Computed values

## Sc₃Zr₂Ru₂Al₃ in I4/mmm
r2SCAN meta-GGA results
mass density: 5.43 g/cm³
energy relative to competing phases: 98 meV atom⁻¹
cohesive energy (E_coh): 5.20 eV atom⁻¹
total DOS at the Fermi energy: 0.33 per eV per atom

## L10 AuCu in P4/mmm
GGA-PBE results
mean atomic volume: 15 Å3/atom
observed: volume 14.39 Å³/atom (diffraction)

## CsCuZrSe₃ in Cmcm
r2SCAN meta-GGA results
high-frequency relative permittivity: 8.49

## TlBaScBr₆ in Pc
r2SCAN+rVV10 results
mass density: 4.97 g/cm³
cohesive energy (E_coh): 3.91 eV atom⁻¹